Within r2SCAN meta-GGA, YPd6P4 (space group P-6m2) is found to have an interband ε2 (0.5 eV) of 74, an interband ε2 (0.75 eV) of 47, an interband ε2 (1 eV) of 42, an interband ε2 (1.25 eV) of 28, an interband ε2 (1.5 eV) of 18 and an interband ε2 (2 eV) of 13.
Within DFT-LDA, GeSnS2Te2 (space group P3m1) is found to have a volume of 24.3 Å³/atom.
Mg2InMoO6 (space group P1) was studied in r2SCAN+U, where its vibrational free energy (50 K) equals 69 meV/atom, its vibrational free energy (100 K) equals 68 meV/atom, its vibrational free energy (200 K) equals 61 meV/atom, its vibrational free energy (298 K) equals 46 meV/atom, its vibrational free energy (600 K) equals -33 meV/atom and its vibrational free energy (1000 K) equals -194 meV/atom.
In the lab, SrNbO2N (alloy, I4/mcm) shows a band gap of 1.9 eV (optical absorption edge). SrNbO2N (space group Ima2) was studied in HSE06 hybrid DFT, where its theoretical least direct gap equals 1.37 eV and its theoretical band gap with spin-orbit coupling equals 1.37 eV.
Ga2CuNi3 (space group P4/mmm) was studied in r2SCAN meta-GGA, where its interband ε2 (3 eV) equals 6.9 and its interband ε2 (5 eV) equals 11.
Within HSE06 hybrid DFT, substitutional Al on the Zn site in Zn2IrSr (space group P63/mmc) (1 in every 16 substituted) (remark: doubtful: the cells may differ in a second way, such as a distortion that only some of them made, so their differences needn't come from the stated change) is found to have a density of states within about 0.4 eV of the Fermi level of 0.426 states/eV per atom.
Within PBEsol+DMFT at 600 K with a fixed double counting, Ni4Pd (space group Immm) (double counting: fixed, bands: pbesol, kelvin: 600) is found to have a magnetic ions' share of the states at the poorer edge of the gap by DMFT, taken as 0 if there is no gap or a wide band sets it of 0.00 %.
Within r2SCAN+rVV10, BiInTe2 (space group R-3m) is found to have a shear modulus of 24.9 GPa, a Young's modulus of 61.2 GPa, a Poisson ratio of 0.23, a density of 7.33 g/cm³, a hydrostatic bulk modulus of 36.9 GPa and a universal anisotropy index of 3.2.